Computed values

According to PBEsol, ordered Ge$_{0.75}$Si$_{0.25}$O$_2$ (space group R$\bar{3}$, no. 148) has a volume of 8.4 Å³ per atom.
According to PBE, Zr$_4$PdZn (space group Cmmm, no. 65) has a volume of 20.4 Å³ per atom.
According to r2SCAN+rVV10, PbVO$_3$Cl (space group Pnma, no. 62) has a volume of 15.6 Å³ per atom.
According to LDA, CoTe (space group P6$_3$/mmc, no. 194) has a volume of 16.4 Å³ per atom.
At the LDA level, altaite (PbTe) (pressure: 3 GPa) shows a volume of 30.6 Å³ per atom. Experiment gives PbTe (Fm-3m) at ambient pressure a volume of 33.60 Å³/atom (diffraction).
According to PET-MAD-S 1.6 (machine-learned potential), La$_3$Pt$_3$Bi$_4$ (space group I$\bar{4}$3d, no. 220) has a volume of 26.4 Å³ per atom.
At the PBE level, sphalerite ZnTe shows a volume of 29.5 Å³ per atom. Experiment gives ZnTe (F-43m) a volume of 28.22 Å³/atom (diffraction).
At the r2SCAN level, Tc$_3$B$_4$C (space group P6$_3$/mmc, no. 194) shows a volume of 9.1 Å³ per atom.
At the LDA level, RbLaO$_2$ (space group R$\bar{3}$m, no. 166) (pressure: 2.5 GPa) shows a volume of 18.3 Å³ per atom. When RbLaO2 (R-3m) at ambient pressure is measured, the volume is 19.82 Å³/atom (diffraction).
At the PBE level, Ir3Si (space group Pm-3m) shows a volume of 14.1 Å³ per atom.
At the PBEsol level, Ga$_2$AlSb$_3$ (space group I$\bar{4}$m2, no. 119) shows a volume of 28.8 Å³ per atom.
At the rigid-ion Morse (force field) level, rock-salt CaO (space group Fm$\bar{3}$m, no. 225) (uniaxial [001] strain of +1.5%) shows a volume of 13.8 Å³ per atom. Experimentally, unstrained CaO (Fm-3m) has a volume of 13.97 Å³/atom (293 K, diffraction).
According to r2SCAN+D4, As2Te3O11 (space group P-1) has a volume of 14.7 Å³ per atom.
According to PET-OMAD-S (machine-learned potential), Ca3TlCd2 (space group P-3m1) has a volume of 27.1 Å³ per atom.
According to PBEsol+SOC, YPd$_2$Si$_2$ (space group I4/mmm, no. 139) has a volume of 16.6 Å³ per atom.
According to r2SCAN, CaRhPdGe$_2$ (space group I$\bar{4}$m2, no. 119) has a volume of 18.2 Å³ per atom.
According to r2SCAN+U, CoAsO4 (space group P2/c) has a volume of 8.8 Å³ per atom.
According to r2SCAN, Cs$_2$ZnSiTe$_4$ (space group I$\bar{4}$2m, no. 121) has a volume of 37.5 Å³ per atom.
According to rev-vdW-DF2, Bi2SnSe4 (space group R-3m) has a volume of 28.5 Å³ per atom.
At the r2SCAN level, Ir$_2$GaSi (space group Fm$\bar{3}$m, no. 225) shows a volume of 13.6 Å³ per atom.
According to PBE, GdBO$_3$ (space group Pbcm, no. 57) has a volume of 10.1 Å³ per atom. When GdBO3 (P63/mmc) is measured, the volume is 12.60 Å³/atom (diffraction).
At the r2SCAN+rVV10 level, CaMn$_2$N$_2$ (space group P$\bar{3}$m1, no. 164) shows a volume of 12.5 Å³ per atom.
According to r2SCAN+rVV10, ordered Bi$_2$Te$_{1.5}$Se$_{1.5}$ (space group Pmn2$_1$, no. 31) has a volume of 32.3 Å³ per atom.
At the r2SCAN+rVV10 level, TcIrB$_4$ (space group Pmma, no. 51) shows a volume of 9.1 Å³ per atom.